Simulation summary

Formula, Space group, Case, measured, Method, Remark, Result
Fe-Au-Al compound Fe4AuAl5, P4/mmm, -, -, r²SCAN, -, ΔE_hull 87 meV per atom; cohesive energy Ec 4.23 eV atom⁻¹; total density of states (TDOS) at EF 0.41 per eV per atom; unenhanced Sommerfeld coefficient γ 9.7 mJ/(mol K²); density 7.10 g/cm^3; spin-orbit-corrected formation energy per atom -0.229 eV atom⁻¹
"amorphous Ni-Y-Si alloy (36 at.% Y and 8 at.% Si, balance Ni)", -, -, -, r²SCAN, a learned potential made the glass, total density of states (TDOS) at EF 0.67 per eV per atom; bare electronic specific heat coefficient 1.9 ×10⁻⁴ k_B/K per atom
Cu6Sn5 with 5 of 10 Sn atoms replaced by Zn, -, -, -, r²SCAN, it fails the test of stability, excess volume relative to the pure elements 0.663 %; ΔHf 0.000667 eV/atom; energy above competing phases 0.074 eV/atom
Ta-W-Mo compound Ta2W9Mo, P-3m1, -, -, PBEsol+DMFT, -, Sommerfeld parameter γ 9.11 mJ/(mol K²)
Mn2ZnGeO6, R3, -, -, r²SCAN+U, -, CV at 50 K 21 J/(mol K); CV at 100 K 66 J/(mol K); CV at 200 K 143 J/(mol K); CV at 298 K 187 J/(mol K); CV at 600 K 230 J/(mol K); CV at 1000 K 242 J/(mol K)
Cr-Ru-Rh-Zn compound Cr2Ru3Rh3Zn4, Pmmm, 1 + 1 superlattice, -, PBEsol+DMFT, -, Sommerfeld parameter γ 48.71 mJ/(mol K²)
In2Cu2TeS3, C2, -, -, PET-OMAD-S (machine-learned potential), -, coefficient of linear expansion at 300 K averaged over the three principal axes 6.152 10⁻⁶/K; average Grüneisen parameter at 300 K 0.702; Cp(300 K) 187.04 J/(mol K); S(298.15 K) 291.60 J/(mol K)
yttrium titanium germanide (YTiGe), I4/mmm, -, -, PBEsol+DMFT, -, Sommerfeld parameter γ 16.047 mJ/(mol K²)
lanthanum tantalum oxide (LaTaO4), Cmc2_1, -, -, "r²SCAN, quasi-harmonic to first order, at constant pressure, with the electrons' part, if any", -, r2SCAN isobaric heat capacity at 300 K 118.8 J/(mol K)
cadmium thallium antimonide (Cd3Tl2Sb3), C2/m, -, -, r²SCAN+rVV10, -, CV at 50 K 129.6 J/(mol K); CV at 100 K 174.4 J/(mol K); CV at 200 K 192.8 J/(mol K); CV at 298 K 196.0 J/(mol K); CV at 600 K 198.4 J/(mol K); CV at 1000 K 199.2 J/(mol K)
pyrochlore Ru2Gd2O7, -, -, -, r²SCAN, -, phonon entropy Sph(50 K) 16 J/(mol K); phonon entropy Sph(100 K) 56 J/(mol K); phonon entropy Sph(200 K) 145 J/(mol K); phonon entropy Sph(298 K) 222 J/(mol K); phonon entropy Sph(600 K) 389 J/(mol K); phonon entropy Sph(1000 K) 524 J/(mol K)
sylvite (KCl), -, -, "linear thermal expansion coefficient = 36 10⁻⁶/K (sylvite), Grüneisen parameter = 1.4 (rock salt, single crystal, 295 K, ultrasonic pulse), heat capacity = 12.31 cal/(mol K) (298 K), standard entropy = 82.6 J/(mol K) (298.15 K, evaluated compilation)", LDA, -, coefficient of linear expansion at 300 K averaged over the three principal axes 29.59 10⁻⁶/K; average Grüneisen parameter at 300 K 1.527; Cp(300 K) 50.18 J/(mol K); S(298.15 K) 78.00 J/(mol K)